Simulation summary

With r2SCAN meta-GGA, we obtain for Na2HPO4·H2O (space group P-1, #2) an energy above the hull (EAH) of 0.0 meV/atom, a cohesive energy of 4.30 eV/atom and a crystallographic density D_x of 2.42 g/cm³. Calculations on CrFe5Al6 (space group Cmmm, #65) with r2SCAN meta-GGA (remark: metallic, and in good metals electrons carry most of the heat) yield a Pugh's ductility index (B/G) of 1.88, a speed of longitudinal sound waves of 6.25 km s⁻¹, a shear-wave speed c_s of 3.48 km s⁻¹, an average acoustic velocity of 3.88 km s⁻¹, a T_D of 491 K and a κ_min of 1.3 W/(m K). Calculations on Y2MnO2Se2 (space group Cmc21, #36) with r2SCAN meta-GGA yield an average electron effective mass of 3.80 m₀. With r2SCAN with HSE06 band edges, we obtain for Gd incorporated on the Ca sublattice (Gd_Ca) in scheelite calcium wolframate (remark: further charges may be stable) a FWHM at room temperature of the luminescence from hole capture by a centre of charge 0 of 0.69 eV. Calculations on Co3Ge2 (space group R-3m, #166) with r2SCAN meta-GGA (remark: metallic, and in good metals electrons carry most of the heat) yield a Pugh's ductility index (B/G) of 1.84, a speed of longitudinal sound waves of 5.65 km s⁻¹, a shear-wave speed c_s of 3.18 km s⁻¹, an average acoustic velocity of 3.53 km s⁻¹, a T_D of 448 K and a κ_min of 1.2 W/(m K). Measurements on MoPO5 (Cc) at ambient pressure find a volume of 12.23 Å³/atom (300 K, diffraction). With N12, we obtain for MoPO5 (space group C2/c, #15) (P = 6 GPa) a volume of 11.3 Å3/atom. With r2SCAN shifted to the HSE06 gap, we obtain for CdRuO4 (space group P2/c) a long-wavelength index of refraction of 3.36, a high-frequency dielectric constant of 11.3, a n(589 nm) of 3.34, a birefringence in the long-wavelength limit of 0.425, a Δn at 589 nm of 1.657 and a direct-transition absorption onset at α = 1 × 10⁴ cm⁻¹ of 1.33 eV. Calculations on Mn3Ni5 (space group Cmmm, #65) with r2SCAN meta-GGA yield a K_0 of 168 GPa. Calculations on NiHfCl6 (space group P-31c, #163) with HSE06 hybrid DFT yield a calculated electronic band gap of 4.56 eV. With r2SCAN+rVV10, we obtain for Ba5Ga4Te4S7 (space group Imm2, #44) an E_f of -1.60 eV/atom. With r2SCAN meta-GGA, we obtain for Fr2Zn5(HPO4)6·4H2O (space group P-1, #2) a shortest H–O distance of 0.97 angstrom, a shortest P–O distance of 1.50 angstrom, a shortest Zn–O distance of 1.93 angstrom and a shortest Fr–O distance of 3.12 angstrom. Calculations on CdSn3O4 (space group I4mm, #107) (P = 8 GPa) with DFT-LDA yield a calculated E_g^dir of 1.007 eV. Calculations on RbNp2F8 (space group C2/m, #12) with r2SCAN+U yield a net magnetic moment μ of 0.00 μ_B/atom. With r2SCAN meta-GGA, we obtain for KSr(CO3)F (space group P-6m2) (remark: has imaginary modes) a frequency of the most unstable phonon mode of -43 cm^-1, a max. phonon frequency of 1519 cm^-1 and a highest Γ-point LO phonon wavenumber of 1519 cm^-1. Calculations on BaSrCu2Si2 (space group P-6m2, #187) (in the unit cell of BaSrAu2Si2) with r2SCAN meta-GGA yield a mean NN distance of 2.811 angstrom and a mean Cu-site bond distance (CN = 3) of 2.488 angstrom. Calculations on Rb2Tl2Se2S (space group C2/m) with r2SCAN+rVV10 yield a calculated electronic band gap of 0.31 eV. With DFT (PBEsol), we obtain for LiCaN (space group Pnma, #62) a calculated electronic band gap of 1.49 eV. With r2SCAN meta-GGA, we obtain for Sn-119 Mossbauer data on BaSnO2 (space group P21/c, #14) a δ(Sn) relative to CaSnO3 or SnO2 of 2.25 mm/s, a Sn quadrupole splitting of 2.16 mm/s, an electric field gradient V_zz at Sn of -25.6 ×10²¹ V/m² and an EFG asymmetry parameter η at the Sn site of 0.33. Calculations on Cs2PbI3Cl (space group Immm, #71) with r2SCAN+rVV10 yield a mean Bader effective charge Q_B of Cs of 0.85 e, a mean Bader effective charge Q_B of Pb of 1.10 e, a mean Bader effective charge Q_B of I of -0.69 e and a mean Bader effective charge Q_B of Cl of -0.74 e. As measured, VB (Cmcm) has a volume of 9.16 Å³/atom (295 K, diffraction). Calculations on CrB-type vanadium monoboride (space group Cmcm, #63) with r2SCAN+rVV10 yield a volume of 8.9 Å3/atom. With r2SCAN+rVV10 with HSE06 band edges, we obtain for Li incorporated on the Mg sublattice (Li_Mg) in zincblende magnesium telluride (remark: further charges may be stable) a zero-phonon line energy E_ZPL for capture of an electron by the defect with charge 0 of 2.43 eV, a Franck–Condon shift for electron capture at charge 0 of 0.58 eV, a ⟨ħω⟩ (e⁻ capture, initial q = 0) of 25 meV, a lower bound on the HR factor for electron capture at charge 0 of 23.4, a classical barrier height E_b for radiationless electron capture at defect charge 0 of 1.48 eV and a peak photon energy emitted if electron capture by the 0 charge state is radiative of 1.85 eV. With r2SCAN meta-GGA, we obtain for Mg2InGa9 (space group P4/mmm) an In-5s N(E_F) per eV per In atom of 0.13, an In-5p N(E_F) per eV per In atom of 0.20, a Ga-4s N(E_F) per eV per Ga atom of 0.11 and a Ga-4p N(E_F) per eV per Ga atom of 0.27. With DFT (PBEsol), we obtain for BaMgAu2Sn (space group I-4m2, #119) a wavenumber of the lowest-lying optical phonon at the Brillouin zone centre (negative if imaginary) of 54.91 cm^-1. With r2SCAN+rVV10, we obtain for BiAuCl6 (space group P-1, #2) a G of 9.5 GPa, a Young's modulus E of 24.4 GPa, a Poisson coefficient of 0.29, a crystallographic density D_x of 4.86 g/cm³, a bulk modulus of 15.5 GPa and an elastic anisotropy (universal index) of 2.3. Calculations on the (111) facet of YNiB4 (space group I4/mmm, #139) (terminated by 3 B, with 4 B beneath) with r2SCAN meta-GGA yield a workfunction of 4.19 eV. Calculations on tetragonal AgInS2(103) deposited on tetragonal AgAlSe2(103), fit 4 with r2SCAN+rVV10 with HSE06 band edges (remark: not checked against measurements) yield an E_v(AgInS2) - E_v(AgAlSe2) of -0.06 eV and an E_c(AgInS2) - E_c(AgAlSe2) of -0.92 eV. Calculations on Na3In3CrBr8 (space group C2/m, #12) with r2SCAN+U+rVV10 yield an energy above the hull (EAH) of 58 meV/atom and a crystallographic density D_x of 3.93 g/cm³. Calculations on CeThN3H (space group P3m1, #156) with r2SCAN shifted to the HSE06 gap yield a calculated absorption onset relative to the band gap of 0.20 eV, a direct-transition absorption onset at α = 10 × 10⁴ cm⁻¹ of 2.47 eV, a coefficient of direct absorption for 589 nm light of 0.00 per μm and an ideal PCE at 0.5 μm absorber thickness (direct transitions only) of 12.7 %. Calculations on CdO (cadmium monoxide) (space group Fm-3m, #225) (-2.4% [001] uniaxial strain) with DFT-LDA yield a wavenumber of the lowest-lying optical phonon at the Brillouin zone centre (negative if imaginary) of 262.6 cm^-1. Calculations on GdZnPO (space group R-3m, #166) (temp. 300 K) with r2SCAN meta-GGA yield a Λ_median of heat-carrying phonons of 69 nm, a median group speed of heat-conducting phonon modes of 2.6 km s⁻¹ and a median relaxation time τ of the heat carriers of 28 ps. With r2SCAN meta-GGA, we obtain for La2MnTaN5 (space group Cmc21, #36) a net spin magnetisation including spin-orbit coupling of 0.27 μB per formula unit. With r2SCAN shifted to the HSE06 gap, we obtain for Rb2RhTe3O12 (space group R-3m, #166) a long-wavelength index of refraction of 2.10, a high-frequency dielectric constant of 4.43, a n(589 nm) of 1.77, a birefringence in the long-wavelength limit of 0.205, a Δn at 589 nm of 1.179 and a direct-transition absorption onset at α = 1 × 10⁴ cm⁻¹ of 1.83 eV.